Y5Bi3 [Pnma]
functional: r2SCAN+rVV10
stiffness matrix element C44: 32.9 GPa
stiffness matrix element C55: 36.2 GPa
stiffness matrix element C66: 27.9 GPa

Ni4Rh3Zn [I4/mmm, no. 139]
functional: r2SCAN
mean atoms-in-molecules (AIM) charge on Ni: 0.11 e
mean atoms-in-molecules (AIM) charge on Rh: -0.27 e
mean atoms-in-molecules (AIM) charge on Zn: 0.38 e

scheelite-type BaMoO4 [I4_1/a, no. 88], Nb_Mo center
functional: DD-RSH-CAM
charge-state transition level (+2/+1) referenced to the VBM: 2.12 eV
charge-state transition level (+2/+1) under the CBM: 5.33 eV
charge-state transition level (+1/0) referenced to the VBM: 2.86 eV
charge-state transition level (+1/0) under the CBM: 4.59 eV
charge-state transition level (0/-1) referenced to the VBM: 2.87 eV
charge-state transition level (0/-1) under the CBM: 4.57 eV

Bi2TeO6 [P2_1/c, no. 14], V_Te center, assuming phase equilibrium with the bulk decomposition products
functional: r2SCAN with HSE06 band edges
midgap formation energy: 3.29 eV

BaMg11Al [C2/m, no. 12]
functional: r2SCAN
hyperbolic bandwidth: 0.00 eV
average imaginary part of the interband relative permittivity (800–2500 nm): 67

LiHoZrS4 [Imma, no. 74]
functional: r2SCAN
electron effective mass along a: 0.33 m_0
electron effective mass along b: 0.68 m_0
conduction-band effective mass along c: 1.2 m_0

Pd2In3 [P-3m1, no. 164], -2.4% biaxial strain in (0001), no Poisson relaxation
functional: HSE03
frequency of the lowest Γ-point optical mode (negative values denote imaginary frequencies): 95.63 cm-1

La2GeSi2 [Cmcm, no. 63]
functional: r2SCAN
Ge-site V_zz: 9.51 ×10²¹ V/m²
electric field gradient asymmetry η at the germanium nucleus: 0.98
magnitude of the Ge quadrupole coupling constant: 45.1 MHz
highest NQR transition frequency for Ge: 6.89 MHz

LiSr3FeO6 [R-3c, no. 167]
functional: HSE06
magnitude of the largest Fe magnetic moment within atomic spheres: 2.78 μB

Cu10Hg3Zn2Sn5S20 [C2], (001) surface, ending in half a plane of Hg over S, Cu, S, Sn and S and, on the other side, ending in half a plane of Hg over S, Cu, S, Sn, S, Cu, S, Hg, S, Cu, S, Sn and S
functional: r2SCAN
mean surface energy γ: 0.44 J/m^2
average of the principal surface stresses (mean of both faces, tension positive): 0.0 N/m

Fe3Co2 [I4/mmm, no. 139]
functional: PBEsol+DMFT
largest paramagnetic-state d-shell local moment at long times: 2.003 μB
largest unscreened (instantaneous) d-shell local moment: 2.450 μB

InAsS [P2_1/m, no. 11]
functional: HSE06
calculated band gap with SOC: 0.00 eV

InSb [P4/nmm]
functional: LDA
mean atomic volume: 27.0 A^3/atom
experiment: InSb (F-43m): volume 33.98 Å³/atom (diffraction)

Ce4N2Se3 [C2/c]
functional: r2SCAN
calculated E_g (insulating spin channel): 2.09 eV

C6N6O3 [P2_1, no. 4]
functional: r2SCAN+D3(BJ)
remark: doubtful
hole effective mass (harmonic mean over directions): 7.766 m_0

Sr4Rh2Ga3 [C2/m]
functional: r2SCAN
imaginary part of the interband dielectric function at 0.5 eV: 51
imaginary part of the interband dielectric function at 0.75 eV: 35
imaginary part of the interband dielectric function at 1 eV: 34
imaginary part of the interband dielectric function at 1.25 eV: 22
imaginary part of the interband dielectric function at 1.5 eV: 16
imaginary part of the interband dielectric function at 2 eV: 9.7

Li2Mg12ScAlO16 [R-3m]
functional: r2SCAN
E_form: -2.99 eV atom⁻¹

LaP7 [P2_1/c, no. 14]
functional: HSE06+SOC
σ/τ at zero doping and T = 900 K: 0.0019 ×10¹⁸ per Ω m s

CsNa2MoF6 [P2_1/c, no. 14]
functional: r2SCAN+U
m_h* along b: 20 m_0
hole effective mass at 2 degrees from the crystallographic a direction: 46 m_0

6H-perovskite Ba3CeRu2O9
functional: r2SCAN
VB1–VB2 splitting in the spin channel of the VBM: 0.00 eV

MgV5O12 [P1, no. 1]
functional: r2SCAN+U
energy above hull (E_hull): 58 meV/atom
mass density: 4.11 g/cm³

K2PaU2Se6 [C2/m, no. 12]
functional: r2SCAN+rVV10
mean atoms-in-molecules (AIM) charge on K: 0.81 e
mean atoms-in-molecules (AIM) charge on Pa: 2.05 e
mean atoms-in-molecules (AIM) charge on U: 1.85 e
mean atoms-in-molecules (AIM) charge on Se: -1.23 e

Cd2TeSe [I-42d, no. 122]
functional: r2SCAN+rVV10
Cd-site V_zz: -1.24 ×10²¹ V/m²
electric field gradient asymmetry η at the cadmium nucleus: 0.65
Te-site V_zz: -2.81 ×10²¹ V/m²
electric field gradient asymmetry η at the tellurium nucleus: 0.00
Se-site V_zz: 1.92 ×10²¹ V/m²
electric field gradient asymmetry η at the selenium nucleus: 0.00

SrPuBr6 [R-3, no. 148]
functional: r2SCAN+U
net magnetization: 0.50 μ_B/atom